{"formula": "silicon(IV) oxide", "sg": "I4/m", "xc": "DSH", "computed electronic band gap [eV]": 10.94, "observed": "SiO2 (amorphous, fused silica): band gap 9.0 eV (298 K)"}
{"formula": "CGe8Si3", "sg": "P3m1", "xc": "HSEsol", "computed electronic band gap [eV]": 0.00}
{"formula": "La6Fe2In", "sg": "Immm", "xc": "r2SCAN meta-GGA", "computed electronic band gap [eV]": 0.00}
{"formula": "Ti2Bi", "sg": "I4/mmm", "xc": "r2SCAN+rVV10", "computed electronic band gap [eV]": 0.00}
{"formula": "BaSc2Te4", "sg": "Pnma", "xc": "HSE06 hybrid DFT", "computed electronic band gap [eV]": 1.05}
{"formula": "Cs2AgCmBr6", "sg": "Fm-3m", "xc": "HSE06 hybrid DFT", "computed electronic band gap [eV]": 4.15}
{"formula": "ScInN2", "sg": "Pmc21", "xc": "HISS", "computed electronic band gap [eV]": 3.44}
{"formula": "Cu2Nb8O21", "sg": "C2/m", "xc": "HSE06 hybrid DFT", "computed electronic band gap [eV]": 2.11, "observed": "band gap 1.65 eV (powder, UV-vis diffuse reflectance)"}